DFT results

* cubic TiNiCu$_2$ in F$\bar{4}$3m: r²SCAN number of electrons in occupied 3d states per Ti atom 3.0, band center ε_3d − E$_F$ of occupied Ti states -2.31 eV, number of electrons in occupied 3d states per Ni atom 8.9, band center ε_3d − E$_F$ of occupied Ni states -2.01 eV, number of electrons in occupied 3d states per Cu atom 9.7, band center ε_3d − E$_F$ of occupied Cu states -3.35 eV
* monoclinic Sr$_2$CuNpO$_6$ in C2/m: r²SCAN electron m* (∥ b) 2.8 m_e, m$_e$*[001] 5.0 m_e
* hexagonal Y$_2$Mn$_{12}$GaGe$_{11}$ in P6mm: r²SCAN average volume per atom 15 Å³/atom
* tetragonal TaNbFe$_2$ in P4/mmm: r²SCAN ΔE$_f$ 0.0 eV atom⁻¹
* rhombohedral Ag$_4$BaAs$_2$ in R$\bar{3}$m: RPA@r2SCAN ΔE$_f$ -0.4 eV atom⁻¹
* tetragonal Ir$_2$MnGa in P4/mmm: r²SCAN average volume per atom 14 Å³/atom
* quadruple perovskite Fe₄Cu₃TmO₁₂ in Im3̄: r2SCAN+U average volume per atom 10 Å³/atom; vs observed: volume = 9.76 Å³/atom (300 K, diffraction)
* tetragonal BaYMn$_2$O$_5$ in P4/mmm: r2SCAN+U principal EFG component V$_{zz}$ at the Ba site 11.2 ×10²¹ V/m², EFG asymmetry (Ba) 0.00, Ba quadrupolar coupling magnitude 63.8 MHz, max. NQR freq. (Ba) 31.9 MHz, principal EFG component V$_{zz}$ at the Y site -0.08 ×10²¹ V/m², EFG asymmetry (Y) 0.00
* orthorhombic Ra(BF$_4$)Cl in Pmn2$_1$: r²SCAN CBM effective mass 0.47 m_e
* orthorhombic SrSnOTe in Pnma, temperature: 300 K: r2SCAN+rVV10 lattice thermal conductivity along the a axis 0.98 W/(m K), lattice thermal conductivity along [010] 1.7 W/(m K), LTC along the c-axis 1.1 W/(m K)
* tetragonal BaTaO$_2$N in P4/mmm: r²SCAN (remark: has imaginary modes; without LO-TO splitting) maximum zone-center phonon frequency (no LO-TO splitting) 523 cm⁻¹
* rhombohedral Pm$_6$IO$_{12}$ in R$\bar{3}$: r²SCAN average volume per atom 15 Å³/atom